DFT results

calcium thiocyanate (Pnnm)
functional: r2SCAN meta-GGA
ΔEf: -0.48 eV/atom

Si4Ge3C (P-43m)
functional: PET-OMAD-S (machine-learned potential)
average volume per atom: 17.9 Å3/atom

NaAgS (Pnma)
functional: HSEsol
average volume per atom: 18.6 Å3/atom

ceria (CeO2) (Fm-3m)
functional: DFT (PBEsol)
average volume per atom: 13.1 Å3/atom
observed: volume 13.18 Å³/atom (298 K, diffraction)

bismuth(III) fluoride (Fm-3m)
functional: r2SCAN meta-GGA
maximum zone-center phonon frequency without the nonanalytic correction: 353 cm⁻¹

rock-salt barium monoselenide (Fm-3m), -2% biaxial strain in the (001) plane
functional: GW (G0W0@PBE)
calculated Eg^dir: 3.175 eV
observed: unstrained BaSe (NaCl type, Fm-3m): smallest direct gap 3.66 eV (single crystal, 2 K, direct gap at X point)

normal spinel zinc iron oxide
functional: r2SCAN+U
largest atomic magnetic moment: 4.01 μ_B
magnetisation μ0M: 0.00 T
min(E_non-FM) − EFM: -6 meV per magnetic atom
observed: ordered moment 3 μB (single crystal, for Fe, 6 K, single-crystal neutron diffraction); ZnFe2O4 (spinel, Fd-3m): saturation magnetisation 0.276 T (film, nanostructure, sputtered, annealed 300 C in air, nanocrystalline, cation-disordered, field in plane)

barium zinc oxide (P3221)
functional: HSE06 hybrid DFT
calculated band gap: 3.98 eV